Simulation summary

r2SCAN gives NiAsTe (space group Pmn21) a volume per atom of 19.4 Å³/atom. optPBE-vdW gives Ag2Se (space group P-3m1) a volume per atom of 21.4 Å³/atom. When Ag2Se (P212121) is measured, the volume is 19.86 Å³/atom (290 K, diffraction). r2SCAN+rVV10 predicts that rhombohedral CuLuTe4Zn2 (space group No. 160) has a volume per atom of 28.1 Å³/atom. r2SCAN gives cubic GaH5Sr (space group No. 216) a volume per atom of 10.8 Å³/atom. r2SCAN gives cubic AlCuLiZn (space group No. 216) a volume per atom of 12.9 Å³/atom. MACE-MPA-0 (machine-learned potential) predicts that Ti2FeRh (space group Fm-3m) has a volume per atom of 14.1 Å³/atom. r2SCAN gives Pd12AuSn3 (space group P4/mmm) a volume per atom of 16.0 Å³/atom. optPBE-vdW gives TaZn7 (space group Fm-3m) a volume per atom of 15.7 Å³/atom. r2SCAN predicts that hexagonal CaGaNi2 (space group No. 194) has a volume per atom of 17.8 Å³/atom. PBEsol gives orthorhombic Ga2Hf (space group No. 63) a volume per atom of 17.4 Å³/atom. In the lab, Ga2Hf (I41/amd) shows a volume of 17.36 Å³/atom (diffraction). r2SCAN+rVV10 predicts that Rh5Cu (space group P4/mmm) (at 4 GPa) has a volume per atom of 13.1 Å³/atom. r2SCAN gives monoclinic OTi5 (space group No. 12) a volume per atom of 14.8 Å³/atom. r2SCAN gives Ti2(PO4)2(SO4) (space group Cc) a volume per atom of 13.4 Å³/atom. r2SCAN gives Ca2MgMn2As2O2 (space group I4/mmm) a volume per atom of 16.2 Å³/atom. r2SCAN predicts that Sn3SeTe2 (space group P-3m1) (+1% uniaxial strain along [0001]) has a volume per atom of 30.7 Å³/atom. r2SCAN predicts that tetragonal Hf3Ni2Zn (space group No. 123) has a volume per atom of 16.4 Å³/atom. r2SCAN gives orthorhombic NiRh2Zr (space group No. 47) a volume per atom of 14.5 Å³/atom. HISS predicts that tetragonal Cl2ILi2Tl (space group No. 121) has a volume per atom of 26.9 Å³/atom. EAM (force field) predicts that PtCo4Al5 (space group P4/m) (remark: doubtful: it relaxed to a cell whose proportions differ from the given one's by over 8%) has a volume per atom of 13.7 Å³/atom. r2SCAN gives Sc4Zr9Zn11 (space group Cmmm) a volume per atom of 18.9 Å³/atom. rev-vdW-DF2 gives orthorhombic CHf3 (space group No. 71) a volume per atom of 18.0 Å³/atom. CHGNet 0.3.0 (machine-learned potential) predicts that alpha-yttrium dicarbide (uniaxially strained by -2% along [110]) has a volume per atom of 13.9 Å³/atom. In experiments on unstrained YC2 (I4/mmm), the volume is 13.95 Å³/atom (diffraction). r2SCAN predicts that Ni2Pd13 (space group P-1) has a volume per atom of 14.5 Å³/atom. PET-MAD-S 1.6 (machine-learned potential) gives delta-TiH2 (space group Fm-3m) (-1% uniaxial strain along [110]) a volume per atom of 7.2 Å³/atom. When unstrained TiH2 (Fm-3m) is measured, the volume is 7.25 Å³/atom (diffraction).